We ran HSE06 on La4RuTe3 (P2/c, monoclinic) and found that its calculated band gap is 0.0 eV. We ran PBEsol on γ-titanium aluminide (P4/mmm, tetragonal) and found that its lowest optical phonon at the zone centre (negative if imaginary) is 271.6 cm⁻¹. We ran r²SCAN+rVV10 on amorphous Hf0.58Sr0.42O1.58 (remark: a learned potential made the glass) and found that its harmonic heat capacity (100 K) is 0.147 J/(g K), its harmonic heat capacity (150 K) is 0.209 J/(g K), its harmonic heat capacity (200 K) is 0.254 J/(g K), its harmonic heat capacity (250 K) is 0.287 J/(g K), its harmonic heat capacity (300 K) is 0.310 J/(g K) and its harmonic heat capacity (400 K) is 0.339 J/(g K). When a chemically disordered alloy of Ti3.667V1.333Te4 (I4/m, tetragonal) is calculated with r2SCAN, the mixing energy is 4.8 meV/atom, the interaction parameter is 0.044 eV per shared site, the density is 6.01 g/cm³ and the volume above Vegard's law is 1.2 %. When migration of the Mn interstitial in SiC (silicon carbide) (P6_3mc, hexagonal) (4H, q=+2, unpaired electrons: 5) is calculated with HSE06, the migration barrier (within the (0 0 1) plane) is 2.19 eV. When TiRu on β-Ga2O3(001) is calculated with r²SCAN with HSE06 band edges (remark: this method failed its lab check), the electron barrier is 0.12 eV and the hole barrier is 4.07 eV. We ran r2SCAN on Y2TiPt3Ga4 (P-4m2, tetragonal) and found that its field gradient Vzz (Y) is 5.18 ×10²¹ V/m², its field gradient's asymmetry (Y) is 0.69, its field gradient Vzz (Ti) is 0.83 ×10²¹ V/m², its field gradient's asymmetry (Ti) is 0.00, its quadrupole coupling size (Ti) is 4.97 MHz and its highest NQR line (Ti) is 1.07 MHz. We ran r2SCAN on the (0001) HoMgIn surface (P-62m, hexagonal) (terminated by Mg3In2 over Ho3In and, on the other side, terminated by Ho3In over Mg3In2) and found that its mean surface energy is 1.32 J/m² and its mean tensile surface stress averaged over directions is 0.5 N/m. When In2Al3As3P2 (R3m, rhombohedral) is calculated with r²SCAN+D4, the lowest optical phonon at the zone centre (negative if imaginary) is 43.05 cm⁻¹, the mean electronic relative permittivity is 8.738 and the long-wavelength refractive index (mean over directions) is 2.956. We ran r2SCAN on NaPbF3 (R3c) and found that its electron effective mass is 0.71 m_e. When Li3CeY2S6 (C2/m, monoclinic) is calculated with r2SCAN, the energy above hull is 17 meV/atom, the cohesive energy is 4.98 eV/atom and the density is 3.47 g/cm³. We ran HSE06 on YFe(AsO4)2 (I-4m2, tetragonal) and found that its calculated band gap is 3.5 eV. We ran r2SCAN on La2Zr3Ge4 (P2_1/c, monoclinic) and found that its volume is 23 Å³/atom. When Sc6PtAs2S3 (C2/m, monoclinic) is calculated with r2SCAN, the wavelength (dip in reflectance) is 420 nm and the reflectance (dip in reflectance) is 30 %. We ran r²SCAN+D3(BJ) on ReWS3Se (P3m1) and found that its density is 8.249 g/cm³, its mean distance to the nearest neighbour is 2.415 Å, its lattice constant a is 3.169 Å, its lattice constant c is 12.62 Å and its mean distance from the Re site to its 6 nearest neighbours is 2.459 Å. When Y6P5 (C2/m, monoclinic) is calculated with r2SCAN, the magnetic moment is 0.0 μB/atom. We ran r2SCAN on SrAg2Sn2 (C2/m, monoclinic) and found that its unscreened plasma energy of free electrons is 5.41 eV, its least unscreened plasma energy over polarisations is 4.81 eV, its lowest plasmon is 11.56 eV, its sunlight absorbed by an opaque piece is 46 %, its daylight through a 10 nm film is 35 % and its width of hyperbolic range is 0.00 eV. We ran r2SCAN on Cu2MnSb (P4/mmm, tetragonal) and found that its states at Fermi level with spin-orbit coupling is 0.42 per eV per atom. We ran r²SCAN+U on Ba3Sr5Cu4Co4O24 (Cm, monoclinic) and found that its mean Bader basin volume (Ba) is 19.9 Å³, its mean Bader basin volume (Sr) is 15.1 Å³, its mean Bader basin volume (Cu) is 7.3 Å³, its mean Bader basin volume (Co) is 7.0 Å³ and its mean Bader basin volume (O) is 11.6 Å³. We ran r2SCAN on the (102) Ni3RuSi2 surface (Pmc2_1, orthorhombic) (spin-restricted) and found that its surface energy is 2.1 J/m2. We ran PBEsol+SOC on monoclinic Pt3Si and found that its plasma energy is 1.7 eV, its root mean square Fermi speed is 0.37 ×10⁶ m/s, its states of both spins at Fermi level is 0.12 per eV per atom, its electron phonon coupling lambda is 0.09, its transport electron phonon coupling is 0.09 and its phonon energy below which half of the transport coupling lies is 12 meV. We ran r2SCAN on Sc6BiAs3P2 (C2/m) and found that its plasma frequency is 2.43 eV, its rms Fermi velocity is 5.83 ×10⁵ m/s, its resistivity times mean free path is 50.2 ×10⁻¹⁶ Ω m², its lowest plasma frequency is 2.32 eV, its highest plasma frequency is 2.54 eV and its resistivity times mean free path along best axis is 46.7 ×10⁻¹⁶ Ω m². We ran r2SCAN on ScMgIn (P6_3/mmc, hexagonal) and found that its volume is 22 Å³/atom. When Ba2Zn3InAl4 (P-4m2) is calculated with r2SCAN, the mean Bader charge (Ba) is 1.16 e, the mean Bader charge (Zn) is -0.90 e, the mean Bader charge (In) is -0.81 e and the mean Bader charge (Al) is 0.30 e. When BaFeIrP2 (I-4m2) is calculated with r2SCAN, the log moment slope with log volume is 1.60 and the hydrostatic bulk modulus is 79.5 GPa. When sodium telluride (110)/tetragonal barium titanate (110) is calculated with r²SCAN+rVV10 with HSE06 band edges, the valence offset (film less substrate) is 1.89 eV and the conduction offset (film less substrate) is 1.33 eV. We ran HSE06 on ThSiO4 (I41/amd) and found that its formation energy is -3.5 eV/atom. Measurements on ThSiO4 (I41/amd) find a formation enthalpy of -2144 kJ/mol (powder, 298 K, oxide melt solution calorimetry). When HfNb3PtIn (P1, triclinic) is calculated with PET-MAD-S 1.6 (machine-learned potential), the lowest optical phonon at the zone centre (negative if imaginary) is 51.58 cm⁻¹. We ran r²SCAN+rVV10 with HSE06 band edges on a vacant Te site in Mg3HgTe4 (P-43m, cubic) (growth conditions most conducive to defect formation) (remark: further charges may be stable) and found that its formation energy with Fermi level in mid gap is 2.32 eV. When Li2AgCl3 (Fdd2, orthorhombic) is calculated with r²SCAN+SOC, the r2SCAN gap with the coupling is 3.59 eV. When C on O's site in Hg2P2O7·2H2O (P-1) (site 2i at 0.16 0.76 0.02, in equilibrium with the phases into which the crystal would decompose) is calculated with r²SCAN with HSE06 band edges, the formation energy with Fermi level at valence band top (charge +2) is 3.98 eV, the formation energy with Fermi level at valence band top (charge +1) is 5.67 eV, the formation energy with Fermi level at valence band top (charge 0) is 7.43 eV, the formation energy with Fermi level at valence band top (charge -1) is 10.26 eV and the formation energy with Fermi level at valence band top (charge -2) is 12.61 eV. When a-SiO2 with a La3Au metal gate is calculated with r²SCAN with HSE06 band edges (remark: a learned potential made the glass; doubtful), the hole barrier is 6.081 eV.